| crystal | symmetry | theory | mean hole effective mass m<sub>h</sub>* [mₑ] | expt. |
|---|---|---|---|---|
| AgGaTeSe | Cc, monoclinic | r²SCAN+rVV10, averaged at 300 K | 0.39 | - |
| Ba<sub>2</sub>PdO<sub>3</sub> | Immm, orthorhombic | r²SCAN, averaged at 300 K | 2.04 | - |
| Hf<sub>2</sub>ZrN<sub>3</sub>I<sub>3</sub> | Pmmn, orthorhombic | r²SCAN+rVV10, averaged at 300 K | 0.43 | - |
| zinc diphosphide (ZnP<sub>2</sub>) | I4<sub>1</sub>22, tetragonal | r²SCAN+rVV10, averaged at 300 K | 0.30 | ZnP2 (P21/c): hole mass = 4.27 m_e (along a, exciton reflectivity and transmission spectra) |